DFT results

| Crystal | Space group | System | Theory | Cell volume per atom [A^3/atom] | experiment |
|---|---|---|---|---|---|
| TaPt2 | Immm, orthorhombic | at 12 GPa | optB88-vdW | 15.5 | TaPt2 (Cmcm) at ambient pressure: volume 15.90 Å³/atom (diffraction) |
| VNi8B2 | C2/m, monoclinic | - | r2SCAN meta-GGA | 9.9 | - |
| ThGeO4 | I41/amd, tetragonal | - | HSE06 hybrid DFT | 14.3 | volume 14.24 Å³/atom (diffraction) |
| wurtzite BP | - | +1.5% biaxial strain in the (11-20) plane | DFT-LDA | 11.7 | unstrained BP (F-43m): volume 11.68 Å³/atom (diffraction) |